| Compound | Space group | Method | Result | experiment |
|---|---|---|---|---|
| Ba2Ag2C3S3 | R-3m | r2SCAN+rVV10 | calculated Eg^dir 0.15 eV | - |
| Cs2Li2TiO4 | P-1 | DFT-HSE06 | calculated Eg^dir 5.63 eV; crystal density 4.18 g/cc; ΔE vs. competing phases -11 meV atom⁻¹ | - |
| GeTe | Cmc2_1 | DFT-HSE06 | calculated Eg^dir 1.30 eV | - |
| KCrF4 | P4/mbm | r2SCAN+U | calculated Eg^dir 3.28 eV | - |
| Cu3TeSe3Cl | R3m | DFT-HSE06 | calculated Eg^dir 1.69 eV | - |
| NaLuW2O8 | P-3m1 | DFT-HSE06 | calculated Eg^dir 6.30 eV | - |
| β-TeO2 | Pbca | DFT-HSE06 | calculated Eg^dir 3.29 eV; calculated E_gap with SO coupling 3.21 eV | optical gap = 3.7 eV (optical absorption) |
| CaLaH5 | R-3m | DFT-r2SCAN | calculated Eg^dir 2.13 eV | - |